Calculated properties

When Cs₂I₆Re [Fm3̄m] is calculated with r2SCAN+rVV10 shifted to the HSE06 gap, the static refractive index n(0) is 2.22, the optical dielectric constant is 4.94, the index of refraction at 589 nm is 2.53, the photon energy hν at the 1 per micron onset of direct absorption is 2.36 eV, the computed absorption edge offset above Eg is 0.31 eV and the photon energy hν at the 10 per micron onset of direct absorption is 2.53 eV.
We ran r2SCAN shifted to the HSE06 gap on Nd₄O₁₂Zr₃ [P1̄] and found that its static refractive index n(0) is 2.01, its optical dielectric constant is 4.03, its index of refraction at 589 nm is 2.04, its long-wavelength birefringence is 0.038, its optical anisotropy Δn (589 nm) is 0.041 and its V-number is 40.
When Na4LiFeF8 [Cmmm] is calculated with r2SCAN+U shifted to the HSE06 gap, the static refractive index n(0) is 1.36, the optical dielectric constant is 1.85, the index of refraction at 589 nm is 1.37, the long-wavelength birefringence is 0.017, the optical anisotropy Δn (589 nm) is 0.018 and the V-number is 60.
We ran r2SCAN shifted to the HSE06 gap on defect spinel O₈Ti₃Zn₂ and found that its static refractive index n(0) is 2.14, its optical dielectric constant is 4.58, its index of refraction at 589 nm is 2.20, its V-number is 25, its photon energy hν at the 1 per micron onset of direct absorption is 4.46 eV and its computed absorption edge offset above Eg is 0.04 eV.
We ran r2SCAN shifted to the HSE06 gap on AsGePZn [Cc] and found that its static refractive index n(0) is 3.29, its optical dielectric constant is 10.8, its index of refraction at 589 nm is 3.94, its long-wavelength birefringence is 0.038, its optical anisotropy Δn (589 nm) is 0.120 and its photon energy hν at the 1 per micron onset of direct absorption is 1.81 eV.
We ran r2SCAN+rVV10 shifted to the HSE06 gap on K3CeBr7 [Cm] and found that its static refractive index n(0) is 1.93, its optical dielectric constant is 3.71, its index of refraction at 589 nm is 1.91, its long-wavelength birefringence is 0.161, its optical anisotropy Δn (589 nm) is 0.316 and its photon energy hν at the 1 per micron onset of direct absorption is 1.63 eV.
When GaGd₃S₆ [Cmc2₁] is calculated with r2SCAN shifted to the HSE06 gap, the static refractive index n(0) is 2.44, the optical dielectric constant is 5.96, the index of refraction at 589 nm is 2.58, the long-wavelength birefringence is 0.053, the optical anisotropy Δn (589 nm) is 0.063 and the V-number is 14.
We ran r2SCAN+U+rVV10 shifted to the HSE06 gap on KAlVCl6 [P-31c] and found that its static refractive index n(0) is 1.70, its optical dielectric constant is 2.90, its index of refraction at 589 nm is 1.73, its long-wavelength birefringence is 0.029, its optical anisotropy Δn (589 nm) is 0.033 and its V-number is 43.
When HfS₅SeZr [Pm] is calculated with r2SCAN+rVV10 shifted to the HSE06 gap, the static refractive index n(0) is 2.79, the optical dielectric constant is 7.80, the index of refraction at 589 nm is 3.11, the long-wavelength birefringence is 0.386, the optical anisotropy Δn (589 nm) is 0.552 and the photon energy hν at the 1 per micron onset of direct absorption is 2.18 eV.
In experiments on Ag3O4P (cubic H2_1, P-43n), the refractive index is 1.975 (at 589 nm). We ran r2SCAN shifted to the HSE06 gap on Ag₃O₄P [R3c] and found that its static refractive index n(0) is 1.97, its optical dielectric constant is 3.89, its index of refraction at 589 nm is 2.04, its long-wavelength birefringence is 0.005, its optical anisotropy Δn (589 nm) is 0.007 and its photon energy hν at the 1 per micron onset of direct absorption is 2.58 eV.
When Sr2CaS3 [P-3m1] is calculated with r2SCAN+rVV10 shifted to the HSE06 gap, the static refractive index n(0) is 2.09, the optical dielectric constant is 4.38, the index of refraction at 589 nm is 2.17, the long-wavelength birefringence is 0.001, the optical anisotropy Δn (589 nm) is 0.002 and the V-number is 19.
When CuC₂O₄·3H₂O [Pcca] is calculated with r2SCAN+rVV10 shifted to the HSE06 gap, the static refractive index n(0) is 1.56, the optical dielectric constant is 2.43, the index of refraction at 589 nm is 1.58, the long-wavelength birefringence is 0.194, the optical anisotropy Δn (589 nm) is 0.224 and the V-number is 32.
We ran r2SCAN+rVV10 shifted to the HSE06 gap on Cl₆SrTlY [P3̄1c] and found that its static refractive index n(0) is 1.74, its optical dielectric constant is 3.01, its index of refraction at 589 nm is 1.77, its long-wavelength birefringence is 0.023, its optical anisotropy Δn (589 nm) is 0.024 and its V-number is 33.
We ran r2SCAN+rVV10 shifted to the HSE06 gap on C15H12N4OS [P-1] and found that its static refractive index n(0) is 1.92, its optical dielectric constant is 3.69, its index of refraction at 589 nm is 2.00, its long-wavelength birefringence is 0.580, its optical anisotropy Δn (589 nm) is 0.679 and its V-number is 15.
We ran r2SCAN+rVV10 shifted to the HSE06 gap on AsBrZn₂ [I4̄2d] and found that its static refractive index n(0) is 2.49, its optical dielectric constant is 6.20, its index of refraction at 589 nm is 2.72, its long-wavelength birefringence is 0.069, its optical anisotropy Δn (589 nm) is 0.080 and its photon energy hν at the 1 per micron onset of direct absorption is 2.34 eV.
We ran r2SCAN shifted to the HSE06 gap with spin–orbit coupling on PoRb [Pbam] and found that its static refractive index n(0) is 3.00, its optical dielectric constant is 8.98, its long-wavelength birefringence is 1.405, its optical anisotropy Δn (589 nm) is 0.284 and its photon energy hν at the 1 per micron onset of direct absorption is 1.08 eV.
When FeRbS₃Ti [Cmcm] is calculated with r2SCAN shifted to the HSE06 gap, the static refractive index n(0) is 3.43, the optical dielectric constant is 11.8, the long-wavelength birefringence is 1.821, the optical anisotropy Δn (589 nm) is 1.182 and the photon energy hν at the 1 per micron onset of direct absorption is 1.28 eV.
We ran r2SCAN+rVV10 shifted to the HSE06 gap on C₉H₂₀LiN₃O₂S [P1̄] and found that its static refractive index n(0) is 1.59, its optical dielectric constant is 2.54, its index of refraction at 589 nm is 1.61, its long-wavelength birefringence is 0.140, its optical anisotropy Δn (589 nm) is 0.153 and its V-number is 48.
When C₂₂H₄₀N₄ [P1̄] is calculated with r2SCAN+rVV10 shifted to the HSE06 gap, the static refractive index n(0) is 1.74, the optical dielectric constant is 3.03, the index of refraction at 589 nm is 1.84, the long-wavelength birefringence is 0.387, the optical anisotropy Δn (589 nm) is 0.586 and the photon energy hν at the 1 per micron onset of direct absorption is 2.74 eV.
When C₁₀H₇F₂MnO₂ [P1̄] is calculated with r2SCAN+rVV10 shifted to the HSE06 gap, the static refractive index n(0) is 1.79, the optical dielectric constant is 3.22, the index of refraction at 589 nm is 1.83, the long-wavelength birefringence is 0.110, the optical anisotropy Δn (589 nm) is 0.119 and the V-number is 30.
When Ge₂Sr [Pnma] is calculated with r2SCAN shifted to the HSE06 gap, the static refractive index n(0) is 3.86, the optical dielectric constant is 14.9, the index of refraction at 589 nm is 4.76, the long-wavelength birefringence is 0.099, the optical anisotropy Δn (589 nm) is 0.471 and the photon energy hν at the 1 per micron onset of direct absorption is 1.13 eV.
When C16H14N2O4Pb [C2/c] is calculated with r2SCAN+rVV10 shifted to the HSE06 gap, the static refractive index n(0) is 1.84, the optical dielectric constant is 3.37, the index of refraction at 589 nm is 1.90, the long-wavelength birefringence is 0.352, the optical anisotropy Δn (589 nm) is 0.425 and the V-number is 17.
When CaO₄Se [Cmcm] is calculated with r2SCAN shifted to the HSE06 gap, the static refractive index n(0) is 1.71, the optical dielectric constant is 2.91, the index of refraction at 589 nm is 1.73, the long-wavelength birefringence is 0.061, the optical anisotropy Δn (589 nm) is 0.064 and the V-number is 57.
In the lab, CdO (Fm-3m) shows a refractive index of 2.49 (at 671 nm, lithium light) and an electronic permittivity of 5.4. We ran r2SCAN shifted to the HSE06 gap on wurtzite CdO and found that its static refractive index n(0) is 2.32, its optical dielectric constant is 5.37, its index of refraction at 589 nm is 2.15, its long-wavelength birefringence is 0.089, its optical anisotropy Δn (589 nm) is 0.126 and its photon energy hν at the 1 per micron onset of direct absorption is 1.11 eV.
We ran r2SCAN shifted to the HSE06 gap on Nd₆O₁₂W [R3̄] and found that its static refractive index n(0) is 2.05, its optical dielectric constant is 4.19, its index of refraction at 589 nm is 2.09, its long-wavelength birefringence is 0.039, its optical anisotropy Δn (589 nm) is 0.042 and its V-number is 30.
Experiment gives SbZn (Pbca) a refractive index of 4.51 (single crystal, along a, polarised mid-infrared interference fringes). When SbZn [P2₁/c] is calculated with r2SCAN+rVV10 shifted to the HSE06 gap, the static refractive index n(0) is 4.64, the optical dielectric constant is 21.6, the index of refraction at 589 nm is 4.89, the long-wavelength birefringence is 0.983, the optical anisotropy Δn (589 nm) is 1.682 and the photon energy hν at the 1 per micron onset of direct absorption is 0.55 eV.
We ran r2SCAN+U shifted to the HSE06 gap on F₉Fe₂Ra₂Rb [P1] and found that its static refractive index n(0) is 1.59, its optical dielectric constant is 2.51, its index of refraction at 589 nm is 1.60, its long-wavelength birefringence is 0.006, its optical anisotropy Δn (589 nm) is 0.006 and its V-number is 74.
When C₁₀H₁₀Li₂O₈S₂ [P2₁/c] is calculated with r2SCAN+rVV10 shifted to the HSE06 gap, the static refractive index n(0) is 1.75, the optical dielectric constant is 3.05, the index of refraction at 589 nm is 1.80, the long-wavelength birefringence is 0.250, the optical anisotropy Δn (589 nm) is 0.298 and the V-number is 17.
When C7H5MgNO5 [P21/c] is calculated with r2SCAN+rVV10 shifted to the HSE06 gap, the static refractive index n(0) is 1.73, the optical dielectric constant is 2.98, the index of refraction at 589 nm is 1.76, the long-wavelength birefringence is 0.268, the optical anisotropy Δn (589 nm) is 0.302 and the V-number is 27.
We ran r2SCAN shifted to the HSE06 gap on La3AgSiS7 [P63] and found that its static refractive index n(0) is 2.52, its optical dielectric constant is 6.35, its index of refraction at 589 nm is 2.67, its long-wavelength birefringence is 0.031, its optical anisotropy Δn (589 nm) is 0.039 and its V-number is 13.
When Cl₆GaLiPa [P3̄1c] is calculated with r2SCAN+rVV10 shifted to the HSE06 gap, the static refractive index n(0) is 1.78, the optical dielectric constant is 3.18, the index of refraction at 589 nm is 1.82, the long-wavelength birefringence is 0.006, the optical anisotropy Δn (589 nm) is 0.005 and the V-number is 35.
We ran r2SCAN+U shifted to the HSE06 gap on AlFe₃Li₄O₈ [R3̄m] and found that its static refractive index n(0) is 1.99, its optical dielectric constant is 3.94, its index of refraction at 589 nm is 2.05, its long-wavelength birefringence is 0.143, its optical anisotropy Δn (589 nm) is 0.170 and its V-number is 20.